antiperovskite Sr<sub>3</sub>NSb by HSE06@PBE -> calculated direct band gap 1.153 eV [measured: band gap 1.15 eV (powder, diffuse reflectance)]
monoclinic IrO<sub>2</sub>F (No. 15) by r²SCAN -> heat of formation -0.94 eV atom⁻¹
tetragonal ordered Sc<sub>0.5</sub>In<sub>0.5</sub>N (No. 123), -3% biaxial strain in the (001) plane by GGA-PBEsol -> lowest optical phonon frequency at Γ (imaginary shown as negative) 120.0 cm^-1
Lu2PtZn (Fm-3m) by GGA-PBEsol -> 300 K nanowire resistivity for a square cross section 8 nm on a side 38.3 μΩ cm
tetragonal LaBiSe (No. 139) by r²SCAN+rVV10 -> net spin moment 0.00 Bohr magnetons per atom
α-Sr<sub>3</sub>(PO<sub>4</sub>)<sub>2</sub> by r²SCAN -> electronic dielectric constant 2.98
GaAs, doped with 10^20.45 cm⁻³ Hg, grown at 1000 °C with anion share 0 by VASP (PBEsol with hybrid band edges) -> log10 of the hole concentration in cm⁻³ 19.69, acceptor level measured from the valence-band edge 0.0394 eV, supersaturation expressed as a chemical potential difference 1.03 eV
cubic diamond (C), -1.5% biaxial strain in the (001) plane, other dimensions held by GGA-PBE -> lowest optical phonon frequency at Γ (imaginary shown as negative) 1324 cm^-1, average electronic part of the relative permittivity 5.813, static refractive index n(0) averaged over directions 2.411 [measured: unstrained C (diamond, Fd-3m): electronic permittivity 5.66 (square of refractive index), refractive index 2.4172 (yellow light)]